First-principles data

formula & symmetry & system & functional & result & expt. \\
\hline
orthorhombic perovskite calcium ruthenium trioxide & - & - & r²SCAN+DMFT at 600 K, paramagnetic & paramagnetic bandgap E$_{g}$ calculated with DMFT 0.0 eV & band gap 0 eV (a metal, no gap) \\
cobalt(IV) oxide & Pa$\bar{3}$ & double counting: following, kelvin: 600 & PBEsol+DMFT at 600 K, paramagnetic & paramagnetic bandgap E$_{g}$ calculated with DMFT 3.8 eV; maximum persistent local magnetic moment along one axis in the paramagnetic state (DMFT) 2.90 μ_B; largest DMFT instantaneous local moment m$_{inst}$ along the spin quantisation axis 2.90 μ_B & - \\